Simulation summary

Formula & Symmetry & Case & Functional & Remark & Result & experiment \\
\hline
CoSeS & #198 & (001) surface, 11.1 Å slab & v2-sregTM & - & density of states within about 0.2 eV of the Fermi level 0.622 states/eV per atom & - \\
Cs2HgSiTe4 & I-42m & - & r2SCAN+rVV10 & - & hole mass (in the ab plane) 0.90 m_e; hole mass (along c) 0.94 m_e & - \\
titanium tin antimonide TiSnSb & #70 & - & DFT (r2SCAN) & - & volume 22 Å³/atom & volume 21.56 Å³/atom (diffraction) \\
intermetallic Ni$_5$In & #65 & - & DFT (r2SCAN) & - & log moment slope with log volume 1.60; hydrostatic bulk modulus 181 GPa & - \\
Zr2NbBeB5 & P3m1 & - & DFT (r2SCAN) & - & bulk modulus 239 GPa & - \\
lanthanum indium selenide LaInSe$_3$ & #11 & - & DD-RSH-CAM & - & theoretical band gap 1.7 eV & - \\
CuAu-ordered CuAlSe$_2$ & #115 & T = 300 K & r2SCAN+rVV10 & - & lattice thermal conductivity within one 100 nm grain (a) 2.1 W/(m K); lattice thermal conductivity within one 100 nm grain (b) 2.1 W/(m K); lattice thermal conductivity within one 100 nm grain (c) 0.39 W/(m K) & - \\
SrPtAs & P63/mmc & - & DFT (r2SCAN) & - & width of hyperbolic range 0.77 eV; mean interband ε2 from 800 to 2500 nm 9.4 & - \\
Ba$_3$BN$_3$ & #123 & - & DFT (r2SCAN) & has imaginary modes & most imaginary phonon frequency -129 cm-1; highest phonon frequency 1706 cm-1; highest longitudinal phonon frequency at gamma 1704 cm-1 & - \\
RhPSe & #31 & - & hybrid DFT (HSE06) & - & theoretical least direct gap 1.57 eV; theoretical band gap with spin-orbit coupling 0.51 eV & - \\
intermetallic Mn$_5$Pd$_4$Au & #123 & - & DFT (r2SCAN) & - & elastic constant (C11) 209 GPa; elastic constant (C12) 67.7 GPa; elastic constant (C13) 121 GPa; elastic constant (C33) 205 GPa; elastic constant (C44) 94.9 GPa; elastic constant (C66) 53.4 GPa & - \\
La$_6$Cu$_2$SiGeSe$_{14}$ & #143 & - & hybrid DFT (HSE06) & - & theoretical band gap 2.4 eV & - \\
yttrium silver hafnium sulfide YAgHfS$_4$ & #74 & - & hybrid DFT (HSE06) & - & electronic permittivity 6.23; refractive index 2.50; birefringence 0.087; reflectance below the gap 0.183; electronic polarisability 24.9 Å³ per formula unit & - \\
WSSe monolayer (Se side down) supported on Au(110) & - & - & r2SCAN+rVV10 with HSE06 band edges & this method failed a lab check: a barrier's change between two contacts, against spectra & electron barrier 0.912 eV; hole barrier 1.02 eV & - \\
thallium palladium bromide TlPdBr$_3$ & #15 & - & r2SCAN+rVV10 shifted to the HSE06 gap & - & theoretical onset above band gap 0.40 eV; onset of direct absorption at 10 per μm 2.77 eV; direct absorption at 589 nm 0.84 per μm; efficiency of an ideal solar cell 0.5 μm thick by direct absorption 16.7 % & - \\
La3RhIrPtSn3 & P-6 & - & DFT (r2SCAN) & - & mean interband ε2 from 800 to 2500 nm 19 & - \\
Co6TbGe6 & P6/mmm & - & DFT (r2SCAN) & 4f moments left out & log moment slope with log volume 7.69; hydrostatic bulk modulus 142 GPa & - \\
intermetallic Mg$_2$PtAg & #123 & - & DFT (r2SCAN) & - & resistivity times mean free path, ρλ (along c) 9.129 10⁻¹⁶ Ω m² & - \\
aluminum chromium molybdenum oxide AlCrMoO$_6$ & #102 & - & r2SCAN+U & - & theoretical band gap 1.3 eV & - \\
MgCdHg2Se4 & P-1 & -2.4% biaxial strain in the (010) plane & LC-ωPBE & - & theoretical smallest direct gap 6.655 eV & - \\
Mg2CdBN3 & P63/mmc & - & TPSSh & - & theoretical smallest direct gap 0.396 eV & - \\
calcium cobalt vanadium oxide CaCo$_3$V$_4$O$_{12}$ & #1 & - & r2SCAN+U & - & mean on site force constant (Ca) 91 N/m; mean on site force constant (Co) 163 N/m; mean on site force constant (V) 332 N/m; mean on site force constant (O) 197 N/m & - \\
magnesium iron rhodium oxide MgFeRhO$_4$ & #91 & - & r2SCAN+U & - & rms displacement along one axis at 0 K (Mg) 0.049 Å; rms displacement along one axis at 0 K (Fe) 0.040 Å; rms displacement along one axis at 0 K (Rh) 0.030 Å; rms displacement along one axis at 0 K (O) 0.052 Å & - \\
yttrium nickel arsenide Y$_2$Ni$_{12}$As$_7$ & #174 & - & DFT (r2SCAN) & - & states at the Fermi level per eV per atom of its element (Y 4d) 0.49; states at the Fermi level per eV per atom of its element (Ni 3d) 0.59; states at the Fermi level per eV per atom of its element (As 4s) 0.024; states at the Fermi level per eV per atom of its element (As 4p) 0.29 & - \\
copper aluminum selenide CuAl$_5$Se$_8$ & #111 & - & hybrid DFT (HSE06) & - & theoretical least direct gap 2.45 eV; theoretical band gap with spin-orbit coupling 2.21 eV & - \\
TlCd(NO$_2$)$_3$ & #146 & point defect V$_\text{O}$, site 9b, x/a = 0.11, y/b = 0.38, z/c = 0.43 & hybrid DFT (HSE06) & - & transition level above valence band (+1/0) 1.76 eV; transition level below conduction band (+1/0) 2.10 eV; transition level above valence band (0/-1) 3.49 eV; transition level below conduction band (0/-1) 0.37 eV & - \\
C$_{13}$H$_{13}$OP & #7 & - & r2SCAN+rVV10 & - & mean Bader basin volume (C) 11.5 Å³; mean Bader basin volume (H) 6.6 Å³; mean Bader basin volume (P) 5.5 Å³; mean Bader basin volume (O) 19.0 Å³ & - \\
barium tin phosphide Ba$_2$SnP$_2$ & #14 & - & r2SCAN+rVV10 & - & field gradient Vzz (Sn) 20.5 ×10²¹ V/m²; field gradient's asymmetry (Sn) 0.50 & - \\
Rb$_2$HfSeS$_2$ & #63 & - & r2SCAN+rVV10 & - & band centre from the valence band top (filled shells, S 3p) -2.08 eV & - \\
Sr$_6$HoSc(BO$_3$)$_6$ & #148 & T = 300 K & DFT (r2SCAN) & - & cubic forces at classical thermal displacements percent of harmonic 13; four phonon percent of heat carrying phonons scattering 13; tunnelling percent of conductivity 25 & - \\
niobium oxide Nb$_{17}$O$_{47}$ & #10 & - & DFT (r2SCAN) & doubtful: it includes the strain energy of another functional's geometry & formation energy -2.6 eV/atom & - \\
C4H2Cl2N4O3 & P21/c & - & r2SCAN+rVV10 & - & electron effective mass 29.00 m_e & - \\